First-principles data

Compound  Space group  System  Functional  Remark  Result  experiment
BaInBi3  Pmn21  -  r2SCAN+rVV10  -  principal EFG component Vzz at the Ba site 5.00 ×10²¹ V/m²; EFG asymmetry parameter η at the Ba site 0.23; magnitude of CQ(Ba) 28.5 MHz; highest Ba NQR frequency 14.4 MHz; principal EFG component Vzz at the In site -4.32 ×10²¹ V/m²; EFG asymmetry parameter η at the In site 0.42  -
ScAgNiGa  P63mc  -  TM  doubtful: it includes the strain energy of another functional's geometry  heat of formation -0.4 eV per atom  -
ZrIn  I41/amd, tetragonal  -  r²SCAN  -  interband contribution to ε2 at 0.5 eV 40; interband contribution to ε2 at 0.75 eV 31; interband contribution to ε2 at 1 eV 31; interband contribution to ε2 at 1.25 eV 28; interband contribution to ε2 at 1.5 eV 26; interband contribution to ε2 at 2 eV 19  -
Rb2LaCeS4  P2/m  -  HSE  -  theoretical band gap 3.0 eV  -
Sc3InS6  R3  Cr on Sc's site, site 3a at 0 0 0.2  r2SCAN with HSE06 band edges  -  ZPL energy for hole capture by the -1 charge state 2.11 eV; Franck–Condon relaxation energy on hole trapping by the -1 charge state 0.35 eV; mean phonon energy Eph for capture of a hole by the -1 charge state 34 meV; lower limit of the Huang-Rhys parameter for hole capture at q = -1 10.1; classical NMP hole-capture barrier (initial charge state -1) 2.26 eV; vertical emission energy for radiative hole capture by the -1 state 1.76 eV  -
C10H8Cl4N2Re  Pc, monoclinic  -  r2SCAN+rVV10  -  n(N 2p) per atom summed over filled states 3.4; barycentre of the filled part of the N 2p band referenced to the valence band edge Ev -5.69 eV; n(H 1s) per atom summed over filled states 0.6; barycentre of the filled part of the H 1s band referenced to the valence band edge Ev -6.16 eV; n(Re 5d) per atom summed over filled states 4.9; barycentre of the filled part of the Re 5d band referenced to the valence band edge Ev -2.91 eV  -
Sc6Pb2S  P-3m1  -  r²SCAN  -  theoretical density 5.851 g/cm³; average distance from each atom to its closest neighbor 2.639 Å; lattice parameter along the a axis 6.558 Å; c-axis lattice parameter 5.457 Å; average bond length from Pb to its 12 closest atoms 3.270 Å  -
Na4NiRuO6  C2, monoclinic  -  r2SCAN+U shifted to the HSE06 gap  -  zero-frequency electronic refractive index 2.36; electronic dielectric constant 5.56; real refractive index (589 nm) 3.30; birefringence Δn at long wavelengths 0.411; 589 nm birefringence 1.782; optical absorption edge at 1 μm⁻¹ (direct transitions only) 2.05 eV  -
FeCuAl2  P4/mmm, tetragonal  -  r²SCAN  -  CIE 1976 lightness 75; CIELAB a* (+ red, − green) 8; CIE b* 1; colour coordinate C* (CIELAB) 8  -
ZrNiPt6  C2/m, monoclinic  -  r²SCAN  -  DOS(EF) 0.84 per eV per atom  -
BaGeAs2  C2/c  -  r2SCAN+rVV10  -  formation energy relative to the convex hull 19 meV/atom; atomization energy per atom 3.85 eV per atom; theoretical density 5.30 g/cm³  -
ZrRh2Ni  P4/mmm, tetragonal  -  AM05  -  volume per atom 14 Å³ per atom  -
NiInO3  Pnma, orthorhombic  -  r2SCAN+U  -  magnitude of CQ(In) 155 MHz; highest In NQR frequency 23.8 MHz  -
PbTi3O7  P21/m, monoclinic  interstitial O (O_i)  r2SCAN with HSE06 band edges  further charges may be stable  PL band width W(300 K) for electron capture by the 0 state 0.61 eV  -
NiPtPb3  Pnma, orthorhombic  -  GGA-PBEsol  -  theoretical density 13.03 g/cm³; ΔE vs. competing phases 71 meV/atom; DOS at EF 0.46 per eV per atom  -
MnCu2Ge  Cmcm, orthorhombic  -  DFT-LDA  doubtful: it includes the strain energy of another functional's geometry  E_mix (ref. Mn3Ge and Cu3Ge, both P63/mmc) 1.805 meV/atom  -
La4FeCuCo2Ge8  Cm, monoclinic  at 5 GPa  r²SCAN  -  lattice parameter along the a axis 8.503 Å; unit-cell parameter b 8.359 Å; c-axis lattice parameter 8.641 Å; theoretical density 7.665 g/cm³; average distance from each atom to its closest neighbor 2.528 Å; shortest Ge–neighbor distance in the first coordination shell 2.263 Å  -
Y5Zn2Te2  Cmce, orthorhombic  -  r2SCAN+rVV10  -  shear modulus μ 33.6 GPa; E 85.5 GPa; Poisson's ratio ν 0.27; theoretical density 5.80 g/cm³; bulk modulus under hydrostatic loading 62.4 GPa; elastic anisotropy index Aᵁ 0.13  -
tetragonal Bi4Ti3O12  -  -  r²SCAN  -  volume per atom 13 Å³ per atom  Bi4Ti3O12 (Fmmm): volume = 12.97 Å³/atom (diffraction)
Ba2HfSe2S2  I4/mmm  N on Se's site  r2SCAN+rVV10 with HSE06 band edges  further charges may be stable  PL band width W(300 K) for electron capture by the 0 state 0.36 eV  -
Fm-3m Ca(111) on Fd-3m C(111), fit 2  -  -  r2SCAN+rVV10  -  shortest interatomic distance across the interface 2.24 Å  -
RbLuZnO3  Cmcm, orthorhombic  -  r²SCAN  -  me* (DOS) 0.38 m_0; effective conduction band density of states (300 K) 6e+18 per cm³; energy distance from the lowest conduction band to the next 1.95 eV; mh 5.3 m_0; m*_DOS,h 13 m_0; effective DOS Nv (T = 300 K) 1.1e+21 per cm³  -
KSmIn2Br6  R3, rhombohedral  -  r2SCAN+rVV10  -  heat of formation -1.5 eV per atom  -
HfZrTiS6  P3m1, trigonal  -  HSE06+D3(BJ)  -  volume per atom 20 Å³ per atom  -
Al6As5Sb  P3m1  -3% biaxial strain in the (0001) plane  HSE  -  theoretical band gap 0.6 eV  -
CaSnO3  R-3  (0001) surface  r2SCAN+rVV10  -  surface ionization potential 4.4 eV  CaSnO3 (Pnma): surface ionisation energy = 8.207 eV (film, 17 nm, in situ UPS)
RbTl2SnBr5  Cmcm, orthorhombic  -  r2SCAN+rVV10  -  principal EFG component Vzz at the Rb site -1.59 ×10²¹ V/m²; EFG asymmetry parameter η at the Rb site 0.33; magnitude of CQ(Rb) 5.12 MHz; highest Rb NQR frequency 2.61 MHz; principal EFG component Vzz at the Tl site -10.9 ×10²¹ V/m²; EFG asymmetry parameter η at the Tl site 0.90  -
AlSiAsO5  C2/c, monoclinic  -  r²SCAN  -  compression modulus 71 GPa  -
KCmS4  P4/nbm  -  r²SCAN  -  heat of formation -1.4 eV per atom  -
YMg4Ni  Pmma, orthorhombic  -  r²SCAN  -  theoretical band gap 0.0 eV  -
In2TiO5  Pnma  In vacancy, site 4c at 0.1 0.25 0.08  r2SCAN with HSE06 band edges  further charges may be stable  ε(-/3-) − Ev 1.82 eV; Ec − ε(-/3-) 1.88 eV  -
NaCu3F6  Cmmm  -  HSE  -  maximum absolute local magnetic moment on Cu (atomic-sphere integration) 0.62 μ_B  -